{"formula": "ZrCd", "sg": "P4/nmm", "case": "(110) surface, 8.7 Å film", "xc": "DFT (PBEsol)", "surface formation energy [J/m²]": 1.46}
{"formula": "W3Sc2N6", "sg": "P63/mcm, no. 193", "xc": "DFT (r2SCAN)", "V/N [A^3/atom]": 10.8}
{"formula": "Ti2PdAgF11", "sg": "C2/m, no. 12", "xc": "DFT (r2SCAN)", "average Bader charge of Ag [e]": 0.89, "average Bader charge of Pd [e]": 1.43, "average Bader charge of Ti [e]": 2.54, "average Bader charge of F [e]": -0.67}
{"formula": "SnLi5As3", "sg": "C2/c, no. 15", "xc": "DFT (r2SCAN)", "5s orbital population per Sn atom (occupied states)": 1.3, "band center ε_5s − E_F of occupied Sn states [eV]": -7.86, "5p orbital population per Sn atom (occupied states)": 2.3, "4s orbital population per As atom (occupied states)": 1.7, "band center ε_4s − E_F of occupied As states [eV]": -10.06, "4p orbital population per As atom (occupied states)": 4.4}
{"formula": "YAgCsCl5", "sg": "C2/c, no. 15", "xc": "r²SCAN+rVV10", "electron mass 10° off the [101] direction [m₀]": 0.49, "electron effective mass along the b axis [m₀]": 0.71, "electron mass 19° off the [10−1] direction [m₀]": 1.1}
{"formula": "InTi2N", "sg": "P63/mmc, no. 194", "xc": "DFT (r2SCAN)", "(1/ρ)(dρ/dT) at 300 K [% per K]": 0.42, "volume resistivity at 77 K [μΩ cm]": 2.9, "electrical resistivity ρ at 300 K of a 8 nm wire oriented along the most favourable of the three axes [μΩ cm]": 54, "electronic mean free path λ at T = 300 K weighted by contribution to the current [nm]": 6.7, "Drude scattering time τ at 300 K [fs]": 13, "electronic thermal conductivity κ_e at 300 K estimated using the Wiedemann-Franz law [W m-1 K-1]": 22}
{"formula": "VInSbF6", "sg": "P3, no. 143", "xc": "r²SCAN+U+rVV10 and HSE06", "centre of the most intense infrared absorption band [cm^-1]": 380, "intensity of the strongest infrared line [km/mol]": 1058, "sum of IR intensities [km/mol]": 2800, "highest LO frequency of the IR-active modes [cm^-1]": 512}
{"formula": "Ag2Te2O5", "sg": "Ima2, no. 46", "xc": "r²SCAN+rVV10", "average Bader charge of Ag [e]": 0.65, "average Bader charge of Te [e]": 2.33, "average Bader charge of O [e]": -1.19}
{"formula": "WTi3N4", "sg": "Pm-3m, no. 221", "xc": "DFT (r2SCAN)", "mean atoms-in-molecules (AIM) basin volume for Ti [Å^3]": 7.7, "mean atoms-in-molecules (AIM) basin volume for W [Å^3]": 11.1, "mean atoms-in-molecules (AIM) basin volume for N [Å^3]": 10.7}
{"formula": "Ba4AsS2Br", "sg": "P2/m", "xc": "r²SCAN+rVV10 shifted to the HSE06 gap", "refractive index extrapolated to infinite wavelength": 2.37, "ε_inf": 5.61, "optical constant n at 589 nm": 2.48, "double refraction at long wavelengths": 0.071, "optical anisotropy Δn (589 nm)": 0.217, "threshold energy for direct absorption of 1 per micrometer [eV]": 1.13}
{"formula": "TiTaMo2", "sg": "P4mm", "case": "(110) surface, 11.1 Å film", "xc": "DFT (r2SCAN)", "density of states within about 0.2 eV of the Fermi energy [states/eV per atom]": 0.925}
{"formula": "Chevrel-phase Mo6SrS8", "xc": "DFT (r2SCAN)", "Sr 4d partial density of states at the Fermi level per eV per Sr atom": 0.072, "Mo 4d partial density of states at the Fermi level per eV per Mo atom": 0.61, "S 3p partial density of states at the Fermi level per eV per S atom": 0.18}
{"formula": "C2/m Y2Si2O7(110) on P63/mmc InSe(0001)", "xc": "r²SCAN+rVV10 with HSE06 band edges", "valence band lineup (Y2Si2O7 measured from InSe) [eV]": -1.82, "conduction band lineup (Y2Si2O7 measured from InSe) [eV]": 3.67}
{"formula": "VP2O7", "sg": "Fdd2, no. 43", "case": "(010) slab, terminated by O over P", "xc": "r²SCAN+U", "offset of the empty surface band minimum below the bulk CBM [eV]": 0.50, "direction-averaged surface stress (tensile positive) [N/m]": 0.8}
{"formula": "SnZnS2", "case": "sheet", "xc": "rVV10", "remark": "doubtful", "valence band maximum below the vacuum level [eV]": 4.15}
{"formula": "Ti3Bi6TeO18", "sg": "P1, no. 1", "case": "hydrogen interstitial, at the chemical potential limit most favorable to the defect", "xc": "r²SCAN with HSE06 band edges", "remark": "further charges may be stable", "defect formation energy E^f for a mid-gap Fermi level [eV]": 0.33}
{"formula": "Li3ScB2O6", "sg": "P21/c, no. 14", "case": "mobile holes (h⁺)", "xc": "HSE06 with spin–orbit coupling", "max. power factor/τ (T = 300 K) [×10¹⁰ W/(m K² s)]": 13, "max. power factor/τ (T = 600 K) [×10¹⁰ W/(m K² s)]": 22, "max. power factor/τ (T = 900 K) [×10¹⁰ W/(m K² s)]": 23}
{"formula": "GdK2P2S7", "sg": "C2, no. 5", "xc": "r²SCAN+rVV10", "paramagnetic Curie–Weiss temperature [K]": -0.16}
{"formula": "glassy gallium-oxygen (40 at.% Ga and 60 at.% O)", "case": "nitrogen interstitial, averaged over sites", "xc": "hybrid DFT (HSE06)", "remark": "this method failed its lab check; a learned potential made the glass", "charge-state transition level (0/+) referenced to the VBM [eV]": 2.25, "charge-state transition level (0/+) under the CBM [eV]": 1.50, "charge-state transition level (-/0) referenced to the VBM [eV]": 2.79, "charge-state transition level (-/0) under the CBM [eV]": 0.96, "charge-state transition level (3-/2-) referenced to the VBM [eV]": 2.62, "charge-state transition level (3-/2-) under the CBM [eV]": 1.13}
{"formula": "anti-Ruddlesden-Popper Sr4P2O", "sg": "I4/mmm, no. 139", "xc": "r²SCAN+rVV10", "valence-band separation E_v1 − E_v2 [eV]": 0.00}
{"formula": "SrPtGe", "sg": "P213", "case": "electrons", "xc": "r²SCAN with spin–orbit coupling", "remark": "The undoped crystal's own electrons and holes change the coefficient by 10 μV/K or more up to 10²¹ per cm³ at 300 K, up to 10²¹ at 600 K and up to 10²¹ at 900 K, and the second set's often at heavier doping and lower temperature too. Those values, of which some even have their sign reversed, hang on the overlap, and on giving electrons and holes the same relaxation time. HSE06 gives these bands no gap", "Seebeck coefficient (1e+18 cm⁻³ doping, 900 K) [μV/K]": 21, "Seebeck coefficient (1e+19 cm⁻³ doping, 900 K) [μV/K]": 21, "Seebeck coefficient (1e+20 cm⁻³ doping, 900 K) [μV/K]": 21, "Seebeck coefficient (1e+21 cm⁻³ doping, 900 K) [μV/K]": 20}
{"formula": "HfPu2Tl3Se6", "sg": "C2/m, no. 12", "xc": "r²SCAN+rVV10", "V/N [A^3/atom]": 28.4}
{"formula": "Au2Cu3", "sg": "I4/mmm, no. 139", "xc": "r²SCAN+rVV10", "V/N [A^3/atom]": 13.7}
{"formula": "amorphous Ta0.8Ba0.2O2.2 on 4H-SiC", "xc": "r²SCAN with hybrid band edges", "remark": "a learned potential made the glass", "valence band offset (barrier for holes) [eV]": 2.239}
{"formula": "In3AuBa", "sg": "I4mm, no. 107", "case": "biaxial ε_∥ = -2%, (110) plane", "xc": "DFT (PBEsol)", "density of states within about 0.2 eV of the Fermi energy [states/eV per atom]": 0.401, "E(ε) − E(0) [meV atom⁻¹]": 6.077, "half-trace of the in-plane stress tensor (compression negative) [GPa]": -1.843}
{"formula": "Pu2AgRbS4", "sg": "Cmcm, no. 63", "xc": "r²SCAN+rVV10", "Ag–S nearest-neighbor distance [Å]": 2.50, "Pu–S nearest-neighbor distance [Å]": 2.79, "Rb–S nearest-neighbor distance [Å]": 3.20}
{"formula": "DyLa3O6", "sg": "R-3, no. 148", "xc": "DFT (r2SCAN)", "Dy–O nearest-neighbor distance [Å]": 2.27, "La–O nearest-neighbor distance [Å]": 2.37}
{"formula": "GaAuO2", "sg": "R-3m, no. 166", "case": "mobile holes (h⁺)", "xc": "HSE06 with spin–orbit coupling", "Seebeck coefficient (1e+18 cm⁻³ doping, 300 K) [μV/K]": 567, "Seebeck coefficient (1e+19 cm⁻³ doping, 300 K) [μV/K]": 370, "Seebeck coefficient (1e+20 cm⁻³ doping, 300 K) [μV/K]": 185, "Seebeck coefficient (1e+21 cm⁻³ doping, 300 K) [μV/K]": 65}
{"formula": "V9O17", "sg": "P-1, no. 2", "case": "biaxial ε_∥ = -0.75%, (001) plane", "experimental value": "unstrained V9O17 (P-1): volume = 9.96 Å³/atom (diffraction)", "xc": "SevenNet-l3i5 (machine-learned potential)", "V/N [A^3/atom]": 10.5}
{"formula": "C4H8BNaO4", "sg": "C2/c, no. 15", "case": "CB electrons", "xc": "r²SCAN with spin–orbit coupling", "Seebeck coefficient (1e+18 cm⁻³ doping, 900 K) [μV/K]": -699, "Seebeck coefficient (1e+19 cm⁻³ doping, 900 K) [μV/K]": -501, "Seebeck coefficient (1e+20 cm⁻³ doping, 900 K) [μV/K]": -304, "Seebeck coefficient (1e+21 cm⁻³ doping, 900 K) [μV/K]": -119}
{"formula": "ScO2H", "sg": "R-3m, no. 166", "experimental value": "ScO2H (orthorhombic, Cmcm): density = 3020 kg/m³", "xc": "DFT (r2SCAN)", "mass density [g/cc]": 3.24, "E_coh per atom [eV/atom]": 5.76}
{"formula": "YLu15O24", "sg": "C2, no. 5", "xc": "DFT (r2SCAN)", "energy above hull (E_hull) [meV atom⁻¹]": 1, "E_coh per atom [eV/atom]": 7.29, "mass density [g/cc]": 9.21}